- In6O12Te in R-3, (21-34) surface, O termination above In6TeO10, from the bulk band edges: r2SCAN E_vac − E_VBM 6.9 eV
- KPPb in P6_3mc, (11-20) surface, 8.3 Å film: LDA E_vac − E_VBM 3.4 eV
- ordered In0.75Ga0.25P in P-43m, (210) surface, P termination above 2 In, from the bulk band edges: HSE06 E_vac − E_VBM 5.3 eV
- orthorhombic barium metaniobate in C222_1, (110) surface, 2 O termination above Ba, from the bulk band edges: HSE06 E_vac − E_VBM 7.2 eV
- ordered Hg0.25Zn0.75Se in Pmn2_1, (010) surface, HgZnSe termination above Se, from the bulk band edges: HSE06 E_vac − E_VBM 6.1 eV
- KLi3O4Pb in P-1, (120) surface, Li termination above Li, Li and 3 O, from the bulk band edges: r2SCAN E_vac − E_VBM 5.3 eV
- LiMo2O8Sb in C2/c, (001) surface, half a layer of LiO2 termination above O, from the bulk band edges: HSE06 E_vac − E_VBM 8.0 eV
- nickelous hydroxide (Ni(OH)2) in P-3m1, (01-13) surface, 0.5 H (out of NiH2) termination above half a layer of O, Ni0.5H0.5 (out of NiH2), half a layer of O, half a layer of O, Ni0.5H1.5 (out of NiH2), half a layer of O, O, NiH1.5 (out of NiH2) and O, from the bulk band edges: HSE06 E_vac − E_VBM 5.0 eV
- ytterbium dibromide (YbBr2) in Pbcn, (100) surface: r2SCAN E_vac − E_VBM 3.7 eV
- Bi13O20 in I23, (100) surface, 2 O termination above Bi2O2, from the bulk band edges: r2SCAN E_vac − E_VBM 4.9 eV
- Al2CaTe4, (100) thin film, about 12 Å thick (on the ordered crystal's own axes), with Se for the outermost Te: r2SCAN E_vac − E_VBM 6.1 eV
- In2Al2BAs5 in R3m, (11-20) surface, 4.0 Å film: r2SCAN+D3(BJ)-ATM E_vac − E_VBM 5.4 eV
- cadmium monoxide (CdO) in P6_3/mmc, (10-10) surface, 10.0 Å film: LDA E_vac − E_VBM 5.5 eV
- gallium sesquiselenide (Ga2Se3) in Cmc2_1, (130) surface: r2SCAN+rVV10 E_vac − E_VBM 5.8 eV
- BeSe4Zn3 in I-42m, (102) surface: r2SCAN E_vac − E_VBM 6.0 eV
- Al2SbP in I-42d, (110) surface, ending in Al over SbP, from the bulk band edges: r2SCAN+rVV10 E_vac − E_VBM 5.4 eV
- Ag2ZnSnS4 in I-42m, (001) surface: r2SCAN+rVV10 E_vac − E_VBM 5.3 eV
- Ge2O3 in R-3, (0001) surface, ending in Ge over 3 O, from the bulk band edges: r2SCAN+rVV10 E_vac − E_VBM 5.7 eV
- CaF6SrV in P-31c, (10-10) surface, VF2 (out of CaVF2) termination above 2 F, Ca (out of CaVF2) and 2 F, from the bulk band edges: HSE06 E_vac − E_VBM 4.0 eV
- AsSbTe3 in C2/m, two-dimensional (2D) nanosheet, 1 layer: HSE06+D3 E_vac − E_VBM 4.9 eV
- B3LaNiO7 in Cmme, (001) surface, half a layer of B termination above 2 B and 5 O, from the bulk band edges: r2SCAN+U E_vac − E_VBM 7.2 eV
- BiBrMgS2 in C2/m, (100) surface, 12.6 Å film: PBEsol E_vac − E_VBM 5.2 eV
- magnesium orthogermanate (Mg2GeO4) in Pbam, (010) surface, 13.5 Å film: HSE06 E_vac − E_VBM 7.6 eV
- As2STe2 in R-3m, two-dimensional (2D) nanosheet, 1 layer: rVV10 E_vac − E_VBM 5.2 eV
- anti-B-sesquioxide-type trimagnesium dinitride, (100) surface, 15.3 Å film: r2SCAN E_vac − E_VBM 4.3 eV
- AlO4Ru in P2_1/c, (010) surface, 2 O termination above AlRu, from the bulk band edges: r2SCAN E_vac − E_VBM 7.3 eV
- CsAuF6 in R-3m, (11-20) surface, 8.1 Å film: r2SCAN E_vac − E_VBM 9.2 eV
- CsRb2MgBr5 in Immm, (100) surface, 5.2 Å film: r2SCAN E_vac − E_VBM 5.6 eV
- perovskite strontium metagermanate, (110) surface, half a layer of O termination above SrGeO, from the bulk band edges: r2SCAN E_vac − E_VBM 7.3 eV
- GaO5SbSr in C2/c, (100) surface: r2SCAN E_vac − E_VBM 6.0 eV
- AsAuO3 in C2/m, (100) surface, 4.8 Å film: LDA E_vac − E_VBM 6.5 eV
- zirconium disulphide (ZrS2) in P-3m1, (0001) surface: r2SCAN+rVV10 E_vac − E_VBM 6.8 eV; vs measured: ZrS2 (P-3m1): surface ionisation energy 6.9 eV (single crystal, (001) face, photoemission threshold)